{"compound": "A15 RhV3", "method": "r²SCAN", "volume [Å³ per atom]": 13.4, "experiment": "volume = 13.54 Å³/atom (diffraction)"}